Computed values

At the HSE06 + spin-orbit coupling level, free holes in triclinic SrCaAl2Si2N6 [P1] shows a Seebeck coefficient (1e+18 cm⁻³ doping, 600 K) of 651 μV/K, a Seebeck coefficient (1e+19 cm⁻³ doping, 600 K) of 453 μV/K, a Seebeck coefficient (1e+20 cm⁻³ doping, 600 K) of 258 μV/K and a Seebeck coefficient (1e+21 cm⁻³ doping, 600 K) of 94 μV/K.
According to DFT-r2SCAN, trigonal CaHg(SO4)2 [P-3m1] has a formation enthalpy of -1.7 eV/atom.
At the HSE06 + spin-orbit coupling level, free holes in rhombohedral ScSiSe3 [R-3] shows a Seebeck coefficient (1e+18 cm⁻³ doping, 600 K) of 757 μV/K, a Seebeck coefficient (1e+19 cm⁻³ doping, 600 K) of 558 μV/K, a Seebeck coefficient (1e+20 cm⁻³ doping, 600 K) of 360 μV/K and a Seebeck coefficient (1e+21 cm⁻³ doping, 600 K) of 165 μV/K.
According to vdW-DF3-opt2, monoclinic KAlSe2 [C2] has a volume of 33 Å^3/atom.
According to DD-r2SCANH with spin-orbit coupling, orthorhombic Cs2Pt3Se4 [Fmmm] has a calculated band-gap energy of 2.5 eV.
At the MACE-MPA-0+D3(BJ) (machine-learned potential) level, monoclinic Y2H2Se3S [Pm] shows a maximum phonon frequency at Γ (simulation cell) of 2254 cm^-1 and a mixing enthalpy with respect to Pmn21 YHSe2 and Pmn21 YHS2 of 13.55 meV per atom.
At the PET-OMAD-S (machine-learned potential) level, rhombohedral Nb2V2C3 [R3m] (remark: without LO-TO splitting) shows a highest Γ-point phonon frequency of 657 cm^-1.
At the r2SCAN+rVV10 level, C18H34Ge4S2 [P-1] shows a CBM effective mass of 5.50 mₑ.
According to DFT-r2SCAN, orthorhombic Ba3Sc2P4 [Pnna] has a total magnetic moment per atom of 0.0 μ_B/atom.
According to DFT-HSE06, monoclinic V5Ni [P2/m] (biaxially strained by +0.5% in the (001) plane) has a volume of 13 Å^3/atom.
Experiment gives ZnTiO3 (R-3) a density of 5.16 g/cm³. According to r2SCAN+rVV10, ecandrewsite (ZnTiO3) has a D_calc of 5.24 g cm⁻³, a ΔE vs. competing phases of -4 meV per atom and an E_coh of 5.74 eV/atom.
Experimentally, NiNb3S6 (P6322) has a volume of 17.12 Å³/atom (diffraction). According to DFT-r2SCAN, hexagonal NiNb3S6 [P6_322] has a volume of 17 Å^3/atom.
According to DFT-PBEsol, rhombohedral AuRhO2 [R-3m] has a formation enthalpy of -0.5 eV/atom.
At the DFT-r2SCAN level, monoclinic BaSrLaBiO6 [Pc] shows an elastic tensor component C44 of 48.7 GPa, an elastic tensor component C55 of 37.4 GPa, an elastic tensor component C66 of 50.5 GPa, an elastic tensor component C15 of -7.9 GPa, an elastic tensor component C25 of 11.7 GPa and an elastic tensor component C35 of -13.6 GPa.
According to DFT-r2SCAN, cubic NiCu7 [Fm-3m] has a Vzz(Ni) of 0.00 ×10²¹ V/m².
At the DFT-r2SCAN level, tetragonal Y5Co2Si [I4/mcm] shows a largest on-site spin moment (sphere-integrated) of 1.37 μ_B and a min E(other magnetic orders) − min E(altermagnetic orders) of -60 meV per magnetic atom.